compound, space group, theory, remark, result, experiment
TiFe6Si, P4/mmm, r²SCAN, -, maximum magnetic moment on an individual atom 2.76 μB; μ_0M_s 1.57 T; unsigned degree of spin polarisation at E_F 47 %; energy of the lowest non-ferromagnetic order relative to the ferromagnetic state 135.4 meV per magnetic atom, -
BaReO3, P63/mmc, r²SCAN, -, maximum magnetic moment on an individual atom 1.00 μB; μ_0M_s 0.00 T; energy of the lowest non-ferromagnetic order relative to the ferromagnetic state -304 meV per magnetic atom, -
Co3Te8, R-3, r²SCAN, -, maximum magnetic moment on an individual atom 0.57 μB; μ_0M_s 0.04 T; unsigned degree of spin polarisation at E_F 88 %; energy of the lowest non-ferromagnetic order relative to the ferromagnetic state 3 meV per magnetic atom, -
spinel Ni3O4, -, r2SCAN+U, -, maximum magnetic moment on an individual atom 1.85 μB; μ_0M_s 0.00 T; unsigned degree of spin polarisation at E_F 100 %, -
MnFeB, P4/mbm, r²SCAN, -, maximum magnetic moment on an individual atom 2.75 μB; unsigned degree of spin polarisation at E_F 21 %, -
Ti3Nb7Ge6, P-62m, r²SCAN, the magnetic order is undecided, maximum magnetic moment on an individual atom 0.35 μB; μ_0M_s 0.10 T; unsigned degree of spin polarisation at E_F 10 %; energy of the lowest non-ferromagnetic order relative to the ferromagnetic state 1 meV per magnetic atom, -
Rb4Tl4BaO5, I4/m, r2SCAN+rVV10, the magnetic order is undecided, maximum magnetic moment on an individual atom 0.06 μB; μ_0M_s 0.00 T; unsigned degree of spin polarisation at E_F 30 %; energy of the lowest non-ferromagnetic order relative to the ferromagnetic state 0.9 meV per magnetic atom, -
K2HgCoF6, C2/m, r²SCAN, -, maximum magnetic moment on an individual atom 2.58 μB; μ_0M_s 0.00 T, -
Eu3Ga2P4, C2/c, r²SCAN, -, maximum magnetic moment on an individual atom 6.82 μB; μ_0M_s 1.16 T; unsigned degree of spin polarisation at E_F 100 %; energy of the lowest non-ferromagnetic order relative to the ferromagnetic state 10 meV per magnetic atom, "ordered moment = 6.6 μB (single crystal, for Eu, saturation magnetization below 15 K)"
spinel ZnFe2O4, Fd-3m, r2SCAN+U, -, maximum magnetic moment on an individual atom 4.01 μB; μ_0M_s 0.00 T; energy of the lowest non-ferromagnetic order relative to the ferromagnetic state -6 meV per magnetic atom, "ordered moment = 4 μB (spinel, for Fe, extrapolated to 0 K); ZnFe2O4 (spinel, Fd-3m): saturation magnetisation = 0.088 T (film, nanostructure, sputtered, annealed 500 C in air, nanocrystalline, residual cation disorder, field in plane)"
WMnB, Pnma, r²SCAN, -, maximum magnetic moment on an individual atom 1.92 μB; μ_0M_s 0.70 T; unsigned degree of spin polarisation at E_F 12 %; energy of the lowest non-ferromagnetic order relative to the ferromagnetic state 64 meV per magnetic atom, -
U5N6S4, I4/mmm, r²SCAN, -, maximum magnetic moment on an individual atom 1.05 μB; μ_0M_s 0.21 T; unsigned degree of spin polarisation at E_F 100 %; energy of the lowest non-ferromagnetic order relative to the ferromagnetic state 7 meV per magnetic atom, -
NaBa2PuO6, Fm-3m, r²SCAN, -, maximum magnetic moment on an individual atom 1.14 μB; μ_0M_s 0.00 T; energy of the lowest non-ferromagnetic order relative to the ferromagnetic state -1 meV per magnetic atom, -
Sc4GaAs, I422, r²SCAN, -, maximum magnetic moment on an individual atom 0.43 μB; μ_0M_s 0.31 T; unsigned degree of spin polarisation at E_F 13 %; energy of the lowest non-ferromagnetic order relative to the ferromagnetic state 12 meV per magnetic atom, -
Gd2NiSb4, P-4m2, r2SCAN+rVV10, -, maximum magnetic moment on an individual atom 7.09 μB; μ_0M_s 0.00 T; unsigned degree of spin polarisation at E_F 0.0 %; energy of the lowest non-ferromagnetic order relative to the ferromagnetic state -9 meV per magnetic atom, -
TiMnH4, P4/mmm, r²SCAN, -, maximum magnetic moment on an individual atom 2.94 μB; μ_0M_s 0.00 T; unsigned degree of spin polarisation at E_F 0.0 %; energy of the lowest non-ferromagnetic order relative to the ferromagnetic state -90 meV per magnetic atom, -
Fe6Rh2N, I4/mmm, r²SCAN, -, maximum magnetic moment on an individual atom 3.23 μB; μ_0M_s 2.10 T; unsigned degree of spin polarisation at E_F 45 %; energy of the lowest non-ferromagnetic order relative to the ferromagnetic state 28 meV per magnetic atom, -
Lu2ScIn, P4/mmm, r²SCAN, -, maximum magnetic moment on an individual atom 0.68 μB; μ_0M_s 0.00 T; unsigned degree of spin polarisation at E_F 0.0 %; energy of the lowest non-ferromagnetic order relative to the ferromagnetic state -12 meV per magnetic atom, -
NaCrVF6, P4_2nm, r²SCAN, -, maximum magnetic moment on an individual atom 2.44 μB; μ_0M_s 0.00 T; energy of the lowest non-ferromagnetic order relative to the ferromagnetic state -3 meV per magnetic atom, -
YMn2Si2, I4/mmm, r²SCAN, -, maximum magnetic moment on an individual atom 2.37 μB; μ_0M_s 0.00 T; unsigned degree of spin polarisation at E_F 0.0 %; energy of the lowest non-ferromagnetic order relative to the ferromagnetic state -28 meV per magnetic atom, ordered moment = 2.4 μB (for Mn)
NpGe3, P4/mmm, r²SCAN, -, maximum magnetic moment on an individual atom 3.35 μB; μ_0M_s 0.00 T; unsigned degree of spin polarisation at E_F 0.0 %; energy of the lowest non-ferromagnetic order relative to the ferromagnetic state -121 meV per magnetic atom, -
triclinic iron(III) vanadate, -, HSE06, -, maximum magnetic moment on an individual atom 4.03 μB; μ_0M_s 0.00 T; energy of the lowest non-ferromagnetic order relative to the ferromagnetic state -7 meV per magnetic atom, "ordered moment = 4.51 μB (for Fe, the largest of three sites, along the ellipse's major axis, at 2 K, by neutron diffraction)"
BaTi3O6, C2/m, r2SCAN+rVV10, the magnetic order is undecided, maximum magnetic moment on an individual atom 0.40 μB; μ_0M_s 0.00 T; energy of the lowest non-ferromagnetic order relative to the ferromagnetic state -1 meV per magnetic atom, -
Li3Mn2GeP, P4mm, GGA-PBE, -, maximum magnetic moment on an individual atom 3.18 μB; μ_0M_s 0.00 T; unsigned degree of spin polarisation at E_F 0.0 %; energy of the lowest non-ferromagnetic order relative to the ferromagnetic state -192 meV per magnetic atom, -
K2CuMnF6, Fmmm, r2SCAN+U, -, maximum magnetic moment on an individual atom 4.10 μB; μ_0M_s 0.00 T; energy of the lowest non-ferromagnetic order relative to the ferromagnetic state -3 meV per magnetic atom, -
Sr5Mn5Zn4Ge10, I-4, r²SCAN, -, maximum magnetic moment on an individual atom 3.93 μB; μ_0M_s 0.48 T; unsigned degree of spin polarisation at E_F 34 %; energy of the lowest non-ferromagnetic order relative to the ferromagnetic state 6 meV per magnetic atom, -
NiMnCr2O6, R3, r²SCAN, -, maximum magnetic moment on an individual atom 2.67 μB; energy of the lowest non-ferromagnetic order relative to the ferromagnetic state -62 meV per magnetic atom, -
NaMn2FeO4, I-42m, r²SCAN, -, maximum magnetic moment on an individual atom 3.85 μB; μ_0M_s 0.57 T; energy of the lowest non-ferromagnetic order relative to the ferromagnetic state -330.5 meV per magnetic atom, -
Fe3Ni4As4, P-43m, r²SCAN, -, maximum magnetic moment on an individual atom 3.21 μB; μ_0M_s 0.84 T; unsigned degree of spin polarisation at E_F 99 %; energy of the lowest non-ferromagnetic order relative to the ferromagnetic state 36 meV per magnetic atom, -
B2 CeAl, -, r²SCAN, -, maximum magnetic moment on an individual atom 0.90 μB; μ_0M_s 0.00 T; unsigned degree of spin polarisation at E_F 0.0 %; energy of the lowest non-ferromagnetic order relative to the ferromagnetic state -16 meV per magnetic atom, "CeAl (Cmcm): ordered moment = 1.72 μB (polycrystal, for Ce, neutron scattering), saturation moment per atom = 0.8 μB (in a saturating field, 2 K, magnetisation at 140 kOe)"
Co2O(PO4), I4_1/amd, r2SCAN+U, -, maximum magnetic moment on an individual atom 2.60 μB; μ_0M_s 0.00 T; unsigned degree of spin polarisation at E_F 0.0 %; energy of the lowest non-ferromagnetic order relative to the ferromagnetic state -25 meV per magnetic atom, -
Sr2CoCrO5, Pmc2_1, r2SCAN+U, -, maximum magnetic moment on an individual atom 2.50 μB; μ_0M_s 0.00 T; energy of the lowest non-ferromagnetic order relative to the ferromagnetic state -16 meV per magnetic atom, -